Calculated properties

Formula	Space group	Functional	Remark	E_f [eV per atom]	experiment
TiBr4 (titanium(IV) bromide)	Pa-3	SCAN	-	-1.34	formation enthalpy = -616.7 kJ/mol (298 K)
BiNaK2	P63/mmc	optB88-vdW	doubtful: it includes the strain energy of another functional's geometry	-0.48	-
Fe4TiS4	I4/m	PET-OMat-S (machine-learned potential)	-	-0.46	-
CdI2-type GeI2	P-3m1	r²SCAN+rVV10	-	-0.31	formation enthalpy = -77.83 kJ/mol, or -0.2689 eV/atom (powder, 298 K, solution calorimetry)
MgAl2O4 (magnesium aluminium oxide)	Cmmm	r²SCAN	-	-3.13	MgAl2O4 (spinel, Fd-3m): formation enthalpy = -549.5 kcal/mol (298.15 K, activity-corrected Al-Mg melt equilibrium)
AlCu4Pt5	P4/mmm	r²SCAN	-	-0.37	-
TaNbC	Pnma	r²SCAN	-	-0.63	-
In2Y2BN5	R-3m	PET-OMAD-S (machine-learned potential)	-	-0.30	-
LaMgAuSi2	I-4m2	r²SCAN	-	-0.66	-
GaZn3Mg4Sr2	P-4m2	r²SCAN	-	-0.15	-
SnCdCs2TeSe3	Cmc21	HSE	-	-0.90	-
In2AlNSb2	F222	PET-OMAD-S (machine-learned potential)	-	0.30	-
Os2MgO6	Pnn2	HSE	-	-1.29	-
Cs8K8Pb15OsCl48	P1	r²SCAN	-	-1.69	-
NbSc2B6	P6/mmm	GGA-PBEsol	-	-0.96	-
Cs2Cu2SSe	Amm2	AM05	doubtful: it includes the strain energy of another functional's geometry	-0.73	-
BiIn2Hg	Fm-3m	r²SCAN+rVV10	-	0.00	-
La2PbI2	P-3m1	r²SCAN+rVV10	-	-1.38	-
LaPuH2I4	P-6m2	r²SCAN+rVV10	-	-1.36	-
AuHfCl6	P-1	LDA	doubtful: it includes the strain energy of another functional's geometry	-1.34	-
Nb3TiO	P4/nmm	GGA-PBEsol	-	-0.95	-
Sc4Bi2N3	P-3m1	r²SCAN	-	-1.57	-
GaZn7CdLiSe8S2	P2/m	r²SCAN+rVV10	-	-0.85	-
V4NiCuO12	C2	r²SCAN+U	-	-2.04	-
BiSbNb2O8	Cm	HSE	-	-2.10	-
SiGe9	R3m	r²SCAN	-	0.00	-
InCuLa2	Fm-3m	r²SCAN	-	-0.32	-
Cr3Ti2HfGe3	Amm2	GGA-PBEsol	-	-0.43	-
PuNiTlF6	P-31c	r²SCAN+U	-	-2.94	-
Ti3HfP	Pnma	r²SCAN	-	-0.68	-
Al2Hf3N	P4132	r²SCAN	-	-0.91	-
CsLi2BiBr6	R-3	PET-MAD-S 1.6 (machine-learned potential)	-	-1.58	-